Computed values

CaTi4Rh5 (No. 123); r²SCAN; partial DOS of Ca 3d states at EF per eV and Ca atom 0.21; partial DOS of Ti 3d states at EF per eV and Ti atom 0.94; partial DOS of Rh 4d states at EF per eV and Rh atom 0.51
Ni2W(CN)8 (No. 140), hole transport; r2SCAN + spin-orbit coupling (remark: The undoped crystal's own electrons and holes change the coefficient by 10 μV/K or more up to 10¹⁸ per cm³ at 900 K, and the second set's often at heavier doping and lower temperature too. Those values hang on the gap, and on giving electrons and holes the same relaxation time. r2SCAN usually makes a gap too narrow); (S²σ/τ)_max at T = 300 K 4.2 ×10¹⁰ W/(m K² s)
tetragonal cerium(III) vanadate (No. 141); HSE06; elastic modulus C33 307 GPa; elastic modulus C44 40.0 GPa; elastic modulus C66 9.5 GPa
MgNiGe2O6 (No. 15); r2SCAN+U; me* (DOS) 0.37 mₑ; 300 K effective density of conduction-band states NC 5.7e+18 cm⁻³; energy of the next same-spin conduction band above the lowest conduction band 1.14 eV; mh* 4.4 mₑ; density-of-states mass md* for holes 4.7 mₑ; effective density of states in the valence band at 300 K 2.5e+20 cm⁻³
Cu2SnTe2 (No. 15); r2SCAN+rVV10; volume per atom 26.0 A^3/atom
MgSc2I6 (No. 12); r2SCAN+rVV10; in-plane conduction-band effective mass 1.2 mₑ; me* (DOS) 6.1 mₑ; 300 K effective density of conduction-band states NC 3.8e+20 cm⁻³; energy of the next same-spin conduction band above the lowest conduction band 0.18 eV; mh* 2.6 mₑ; mh* (∥ layers) 3.0 mₑ
NaAg2Np3S8 (No. 160); r2SCAN+rVV10; distance between the nearest silver and sulfur atoms 2.55 Å; distance between the nearest sodium and sulfur atoms 2.64 Å; distance between the nearest neptunium and sulfur atoms 2.67 Å
CoPdSn (No. 129), spin-unpolarized; r²SCAN; volume per atom 15.9 A^3/atom
BaGaBi2 (No. 15); r2SCAN+rVV10; bulk resistivity times mean free path along the axis where the product is largest 47.4 ×10⁻¹⁶ Ω m²
Ba2YO3F (No. 129); GW (G0W0 from r2SCAN); theoretical band gap 5.63 eV
ScTiSnN (No. 187); SevenNet-0 (machine-learned potential); minimum optical phonon frequency ω_min at the Γ point (imaginary modes negative) 52.82 cm⁻¹
krypton (Kr) (No. 225), 1 GPa; GLLB-SC; hole conductivity effective mass (directional harmonic mean) 1.980 mₑ
argyrodite-type Ag7TaS6 (No. 7); r²SCAN; volume per atom 21.4 A^3/atom [measured: volume = 20.77 Å³/atom (diffraction)]
Pd7Au2 (No. 162); r²SCAN; net magnetization 0.16 T; spin polarization at the Fermi level -54 %
HfCu5Au6 (Immm); r²SCAN; interband part of Im ε(ω) at a photon energy of 0.5 eV 101; interband part of Im ε(ω) at a photon energy of 0.75 eV 61; interband part of Im ε(ω) at a photon energy of 1 eV 39; interband part of Im ε(ω) at a photon energy of 1.25 eV 25; interband part of Im ε(ω) at a photon energy of 1.5 eV 22; interband part of Im ε(ω) at a photon energy of 2 eV 19
Bi3O3S (No. 148); r²SCAN; compression modulus 30 GPa
K3VF6 (C2/m); r2SCAN+U; E_hull 5 meV per atom; mass per unit volume 2.83 g/cc
ZrNiCuSi2 (No. 119); SOGGA; minimum optical phonon frequency ω_min at the Γ point (imaginary modes negative) 170.5 cm⁻¹
SrRh (P63/mmc); r²SCAN; mean Bader atomic volume of strontium 21.4 Å³; mean Bader atomic volume of rhodium 33.3 Å³
silicon(IV) selenide (SiSe2) (No. 14), F-for-Se substitution, on the 4e position, fractional coordinates 0.28, 0.03, 0.62; HSE06; E(+/-) - E_VBM 1.98 eV; E_CBM - E(+/-) 1.11 eV
osmium digermanide (OsGe2) (No. 12); rVV10; formation energy 0.00 eV per atom
Ti2P (P-62m); r²SCAN; bare intraband plasma frequency ħω_p 2.24 eV; minimum Drude plasma frequency over polarization directions 2.01 eV; lowest volume plasmon energy Ep 19.62 eV; negative of the ratio of the real to the imaginary part of the permittivity at 633 nm 0.36; absorptance averaged over the solar spectrum in the opaque limit 41 %; light transmittance τv of a 10 nm layer 27 %
LaPd5As (No. 123); r²SCAN (remark: metallic, and in good metals electrons carry most of the heat); bulk-to-shear modulus ratio 3.96; longitudinal elastic wave velocity (vl) 4.17 km/s; sound velocity vT (shear mode) 1.81 km/s; Debye velocity 2.05 km/s; Debye temperature TD 233 K; glass limit of κ_lat 0.64 W/(m K)
MgZnSe2 (Pmn21); r²SCAN; minimum optical phonon frequency ω_min at the Γ point (imaginary modes negative) 31.58 cm⁻¹; mean κ_lat (T = 300 K) 6.629 W/(m K); average κL at 300 K (isotopically pure) 6.830 W/(m K)
Rb2HgSnTe4 (No. 121); r2SCAN+rVV10; electron eff. mass (ab plane) 0.30 mₑ; electron mass parallel to the c-axis 0.28 mₑ
CaPtGaAl2 (I4mm); r²SCAN; 5d orbital population per Pt atom (occupied states) 9.1; mean energy of the filled platinum 5d states measured from the Fermi level -3.93 eV; 4s orbital population per Ga atom (occupied states) 1.2; mean energy of the filled gallium 4s states measured from the Fermi level -6.46 eV; 4p orbital population per Ga atom (occupied states) 2.7; mean energy of the filled gallium 4p states measured from the Fermi level -2.60 eV
FeCo (No. 11); r²SCAN; magnetic moment per atom 2.35 μ_B/atom [measured: FeCo (CuZn type, Pm-3m): saturation moment per atom = 2.35 μB (0 K, ordered state)]
Cs2KNp2O7 (P-1); r2SCAN+U; 5p orbital population per Cs atom (occupied states) 5.9; occupied Cs 5p band centre relative to the VBM -7.92 eV; 3p orbital population per K atom (occupied states) 6.0; occupied K 3p band centre relative to the VBM -12.73 eV; 6d orbital population per Np atom (occupied states) 1.6; occupied Np 6d band centre relative to the VBM -3.75 eV
Sc5Cu2 (C2/c); r²SCAN; number of electrons outside the atoms per formula unit 0.40
Sn4BiSb5 (I4/mmm); r2SCAN+rVV10; plasma energy ħω_p 7.65 eV; root mean square (RMS) electron velocity on the Fermi surface 12.8 ×10⁵ m/s; resistivity–mean free path product (ρλ) 11.6 ×10⁻¹⁶ Ω m²; minimum plasma frequency 7.42 eV; maximum plasma frequency 8.09 eV; electrical resistivity times electron mean free path (ρ·λ) for transport along the best axis 11.3 ×10⁻¹⁶ Ω m²
CaRh2P2 (P3221); r²SCAN; theoretical band gap 0.17 eV
MoRh6Ga (P4/mmm); r²SCAN; bulk resistivity times mean free path along the axis where the product is largest 16.2 ×10⁻¹⁶ Ω m²